Simulation summary

Formula	Space group	Case	Functional	Remark	Result	observed
TiK₄SiF₁₂	P3̄m1	-	r²SCAN	-	bulk modulus 35 GPa	-
Sn3Si7	I-4m2	at 1 GPa	r²SCAN	-	computed band gap 0.00 eV	-
AlZn₂CuTe₄	I4̄2m	-	full matrix elements in PBEsol, on HSE06's bands	-	electron mobility from full matrix elements 1300 cm²/(V s)	-
orthorhombic FeGdO₃	-	-	r²SCAN+U, with HSE06's ε∞	-	static dielectric constant 25.6	-
MgCu4Sn	F-43m	-	r²SCAN	-	shear modulus 64.6 GPa; Young's modulus 164 GPa; Poisson ratio 0.27; density 7.73 g/cm³; hydrostatic bulk modulus 116 GPa; universal anisotropy index 0.06	-
film of cubic CuBr(110) on tetragonal CdSiAs₂(110)	-	-	r²SCAN+rVV10 with HSE06 band edges	this method missed its lab check	valence offset (film less substrate) -0.41 eV; conduction offset (film less substrate) 0.32 eV	-
ThSb	Fm3̄m	-	r²SCAN+rVV10	-	absorption of a small sphere in water (400 to 700 nm) 9.4 μm²/μm³; absorption of a small sphere in water (700 to 1350 nm) 16 μm²/μm³	-
OsZrGe	P6̄2m	-	the RPA on formation and cohesion (on r²SCAN's orbitals)	from hcp Zr	formation energy by the RPA -0.67 eV per atom	-
PdNi₂Se₂	I4/mmm	-	r²SCAN	the magnetic order is undecided	largest atomic moment 0.38 μB; magnetisation 0.00 T; size of the spin polarisation at Fermi level 0.00 %; lead of parallel spins over the best other order -2 meV per magnetic atom	-
W₂NdPrN₆	Pc	-	r²SCANh	-	formation energy -1.13 eV per atom	-
Rh₅VZr₂	Pbam	-	r²SCAN	-	magnetisation 0.042 T; spin polarisation at Fermi level 29 %	-
C₇H₆O₅	P2₁/c	-	r²SCAN+rVV10	-	energy above hull 168 meV/atom; cohesive energy 5.16 eV/atom; density 1.80 g/cm³	-
Re₂Mo₂S₇Se	P3m1	under an applied pressure of 1.5 GPa	r²SCAN+D3(BJ)	-	density of states within about 0.4 eV of the Fermi level 0.478 states/eV per atom	-
AlNS₂Cl₆	P2₁/m	-	r²SCAN+rVV10	-	energy above hull 58 meV/atom; cohesive energy 3.10 eV/atom; density 2.12 g/cm³	-
P4ON6	Pnnm	S on N's site, site 8h at 0.18 0.88 0.3	r²SCAN with HSE06 band edges	further charges may be stable	zero phonon line (hole capture at charge -1) 3.17 eV; relaxation energy (hole capture at charge -1) 1.23 eV; mean phonon energy (hole capture at charge -1) 66 meV; lower bound on the Huang Rhys factor (hole capture at charge -1) 18.6; classical barrier to nonradiative capture (hole capture at charge -1) 0.76 eV; emission peak if radiative (hole capture at charge -1) 1.94 eV	-
Bi₄SeS₅	C2/m	-	r²SCAN+rVV10 shifted to the HSE06 gap	-	refractive index at 589 nm (along b) 4.55; refractive index at 589 nm (at 36° from c) 4.18; refractive index at 589 nm (at 20° from a) 4.56	-
CrBaIO₆	P312	-	r²SCAN	-	sizes of spin moments (with spin-orbit coupling, Cr) 2.37 μB	-
Zn₂Pt₉Hf	P4/mmm	-	r²SCAN	-	unscreened plasma energy of free electrons 4.62 eV; least unscreened plasma energy over polarisations 3.65 eV; sunlight absorbed by an opaque piece 38 %; daylight through a 10 nm film 12 %; width of hyperbolic range 0.00 eV; mean interband ε2 from 800 to 2500 nm 35	-
ZnTe	P63/mmc	-	LDA+SOC	-	volume 22.3 Å³ per atom	ZnTe (F-43m): volume = 28.08 Å³/atom (diffraction)
amorphous Si₀.₈₂Y₀.₁₈O₁.₅₁N₀.₂₇	-	-	a learned potential	-	density 2.907 g/cm³; number density 72.630 atoms/nm³; mean coordination of the cations 4.397	-
Cr₄Mn₃AcO₁₂	Im3̄	-	r²SCAN+U	-	nearest neighbours (Mn–O) 1.93 Å; nearest neighbours (Cr–O) 1.99 Å; nearest neighbours (Ac–O) 2.68 Å	-
Al₄SrRaO₈	Imm2	-	r²SCAN	-	field gradient Vzz (Ra) -24.4 ×10²¹ V/m²; field gradient's asymmetry (Ra) 0.50; field gradient Vzz (Sr) -5.02 ×10²¹ V/m²; field gradient's asymmetry (Sr) 0.76; quadrupole coupling size (Sr) 37.0 MHz; highest NQR line (Sr) 5.87 MHz	-
cubic CaO(100) with an orthorhombic TiGe₂(111) overlayer	-	-	r²SCAN+rVV10	-	shortest distance across 2.03 Å; interface dipole 1.78 eV	-
Zn₄CdS₂Se₃	I4̄m2	-	r²SCAN-L	-	volume 22.6 Å³ per atom	-